Calculated properties

trigonal In₂AlN₃ (space group P-3m1)
functional: PBEsol
cell length a: 3.147 Å
lattice parameter c: 7.794 Å
density ρ: 7.419 g/cm^3
average nearest-neighbor distance: 2.201 Å

tetragonal Li₂CN₂ (space group I4/mmm), -1.5% biaxial strain in the (001) plane
functional: PBEsol
cell length a: 3.603 Å
lattice parameter c: 8.775 Å
density ρ: 1.572 g/cm^3
average nearest-neighbor distance: 1.557 Å
minimum first-shell coordination distance d_min of N: 1.234 Å
maximum first-shell N–neighbour separation r_max: 1.234 Å
measured: unstrained Li2CN2 (I4/mmm): a = 3.687, c = 8.668 Å (X-ray diffraction); unstrained Li2CN2 (tetragonal, I4/mmm): density 1.51 g/cm³

macedonite (PbTiO₃), +1% biaxial strain in the (001) plane
functional: PBEsol
cell length a: 3.900 Å
density ρ: 7.995 g/cm^3
average nearest-neighbor distance: 2.002 Å
minimum first-shell coordination distance d_min of Pb: 2.509 Å
maximum first-shell Pb–neighbour separation r_max: 2.797 Å
measured: unstrained PbTiO3 (P4mm): density 7.72 g/cm³ (ceramic); unstrained PbTiO3 (P4mm): a = 3.905, c = 4.156 Å (298 K, diffraction)

NaZnSb (space group P4/nmm), +2% biaxial strain in the (001) plane
functional: PBEsol
cell length a: 4.482 Å
lattice parameter c: 7.287 Å
density ρ: 4.767 g/cm^3
average nearest-neighbor distance: 2.908 Å
minimum first-shell coordination distance d_min of Zn: 2.761 Å
maximum first-shell Zn–neighbour separation r_max: 2.761 Å
measured: unstrained NaZnSb (P4/nmm): a = 4.442 Å

tetragonal YGaN₂ (space group P-4m2)
functional: PBEsol
cell length a: 3.459 Å
lattice parameter c: 4.832 Å
density ρ: 5.360 g/cm^3
average nearest-neighbor distance: 2.065 Å
minimum first-shell coordination distance d_min of Ga: 2.016 Å
maximum first-shell Ga–neighbour separation r_max: 2.016 Å

trigonal AlBNP (space group P3m1), -1% uniaxial strain along [11-20]
functional: PBEsol
cell length a: 3.152 Å
lattice parameter c: 5.310 Å
density ρ: 3.027 g/cm^3
average nearest-neighbor distance: 1.762 Å
minimum first-shell coordination distance d_min of B: 1.593 Å
maximum first-shell B–neighbour separation r_max: 1.593 Å

hcp Cd
functional: PBEsol
cell length a: 2.965 Å
lattice parameter c: 5.486 Å
density ρ: 8.937 g/cm^3
average nearest-neighbor distance: 2.965 Å
minimum first-shell coordination distance d_min of Cd: 2.965 Å
maximum first-shell Cd–neighbour separation r_max: 3.233 Å
measured: a = 2.979, c = 5.616 Å (hcp, polycrystal, 298 K, powder x-ray diffraction), density 8.6 g/cm³ (hexagonal)

monoclinic VSnS₄ (space group P2/m)
functional: PBE+D3(BJ)
remark: not the ground state
cell length a: 5.418 Å
unit-cell parameter b: 3.437 Å
lattice parameter c: 6.276 Å
density ρ: 4.234 g/cm^3
average nearest-neighbor distance: 2.411 Å
β (conventional cell): 90.65 °

Sn4GeC3 (space group P-43m), N substituting for Ge, 1 in 4
functional: PBE
cell length a: 5.296 Å
mean dopant-site bond length (CN = 4): 2.249 Å
relative change in volume per atom: -4.243 %

cubic VFeSb (space group F-43m), at 2 GPa
functional: PBEsol
cell length a: 5.701 Å
density ρ: 8.191 g/cm^3
average nearest-neighbor distance: 2.469 Å
minimum first-shell coordination distance d_min of Fe: 2.469 Å
maximum first-shell Fe–neighbour separation r_max: 2.469 Å
(V − V0)/V0: -1.086 %
measured: VFeSb (F-43m) at ambient pressure: a = 5.826 Å (polycrystal, 300 K, powder XRD)

half-Heusler MgAgSb
functional: PBEsol
cell length a: 6.473 Å
density ρ: 6.218 g/cm^3
average nearest-neighbor distance: 2.803 Å

tetragonal NbAs (space group I4₁md), at 2.5 GPa
functional: PBEsol
cell length a: 3.427 Å
lattice parameter c: 11.53 Å
density ρ: 8.237 g/cm^3
average nearest-neighbor distance: 2.592 Å
minimum first-shell coordination distance d_min of As: 2.592 Å
maximum first-shell As–neighbour separation r_max: 2.598 Å
measured: NbAs (I41md) at ambient pressure: a = 3.453, c = 11.672 Å; NbAs (tetragonal, I41md) at ambient pressure: density 7.93 g/cm³

trigonal YAlN₂ (space group P3m1), +1% biaxial strain in the (0001) plane
functional: PBEsol
cell length a: 3.494 Å
lattice parameter c: 5.377 Å
density ρ: 4.203 g/cm^3
average nearest-neighbor distance: 1.982 Å
minimum first-shell coordination distance d_min of Y: 2.144 Å
maximum first-shell Y–neighbour separation r_max: 2.330 Å

2H-SiC (space group P6₃mc), -0.8% biaxial strain in the (11-20) plane
functional: PBEsol
cell length a: 3.059 Å
lattice parameter c: 5.007 Å
density ρ: 3.264 g/cm^3
average nearest-neighbor distance: 1.872 Å
minimum first-shell coordination distance d_min of Si: 1.872 Å
maximum first-shell Si–neighbour separation r_max: 1.885 Å
measured: unstrained SiC (2H, P63mc): density 3.214 g/cm³; unstrained SiC (wurtzite, P63mc): a = 3.076, c = 5.048 Å (298 K)

tetragonal In₃AlP₄ (space group P-4m2)
functional: PBEsol
cell length a: 4.084 Å
lattice parameter c: 11.53 Å
density ρ: 4.277 g/cm^3
average nearest-neighbor distance: 2.482 Å

Ti2CO2 (space group I-4m2), at 4 GPa
functional: PBE
cell length a: 3.274 Å
lattice parameter c: 11.59 Å
density ρ: 3.735 g/cm^3
average nearest-neighbor distance: 1.879 Å
minimum first-shell coordination distance d_min of O: 1.840 Å
maximum first-shell O–neighbour separation r_max: 1.840 Å

Sc3AlN4 (space group I4/mmm), -0.5% biaxial strain in the (001) plane
functional: PBEsol
cell length a: 4.382 Å
lattice parameter c: 8.721 Å
density ρ: 4.321 g/cm^3
average nearest-neighbor distance: 2.151 Å
minimum first-shell coordination distance d_min of N: 2.099 Å
maximum first-shell N–neighbour separation r_max: 2.261 Å

B3 ZnO, +1.5% biaxial strain in the (111) plane
functional: PBEsol
cell length a: 4.585 Å
density ρ: 5.612 g/cm^3
average nearest-neighbor distance: 1.982 Å
minimum first-shell coordination distance d_min of O: 1.982 Å
maximum first-shell O–neighbour separation r_max: 1.987 Å
ε⊥ (normal to the (111) plane): -1.308 %
measured: unstrained ZnO (P63mc): density 5.61 g/cm³ (bulk); unstrained ZnO (zinc blende, F-43m): a = 4.463 Å

trigonal LuScMn₂O₆ (space group P-3m1)
functional: PBEsol
cell length a: 3.407 Å
lattice parameter c: 11.24 Å
density ρ: 6.255 g/cm^3
average nearest-neighbor distance: 1.955 Å

Ga2CO (space group R3m)
functional: PBEsol
cell length a: 3.292 Å
lattice parameter c: 15.77 Å
density ρ: 5.637 g/cm^3
average nearest-neighbor distance: 1.964 Å
minimum nearest-neighbour distance: 1.928 Å

tetragonal Ti₂TaRu₃ (space group P4/mmm)
functional: PBEsol
cell length a: 3.069 Å
lattice parameter c: 9.276 Å
density ρ: 11.02 g/cm^3
average nearest-neighbor distance: 2.654 Å

trigonal MgZnSSe (space group P3m1), at 6 GPa
functional: PBEsol
cell length a: 3.852 Å
lattice parameter c: 6.428 Å
density ρ: 4.034 g/cm^3
average nearest-neighbor distance: 2.350 Å
minimum first-shell coordination distance d_min of Se: 2.380 Å
maximum first-shell Se–neighbour separation r_max: 2.441 Å

AlB2-type VB2 (space group P6/mmm)
functional: PBEsol
cell length a: 2.982 Å
lattice parameter c: 2.987 Å
density ρ: 5.240 g/cm^3
average nearest-neighbor distance: 1.907 Å
minimum first-shell coordination distance d_min of V: 2.279 Å
maximum first-shell V–neighbour separation r_max: 2.279 Å
measured: a = 2.998 Å, density 5.1 g/cm³ (hexagonal, theoretical density)

Ag, at 15 GPa
functional: PBEsol
cell length a: 3.927 Å
density ρ: 11.83 g/cm^3
average nearest-neighbor distance: 2.777 Å
minimum first-shell coordination distance d_min of Ag: 2.777 Å
maximum first-shell Ag–neighbour separation r_max: 2.777 Å
(V − V0)/V0: -9.122 %
measured: Ag (Fm-3m) at ambient pressure: density 10.5 g/cm³ (pure); Ag (fcc, Fm-3m) at ambient pressure: a = 4.09 Å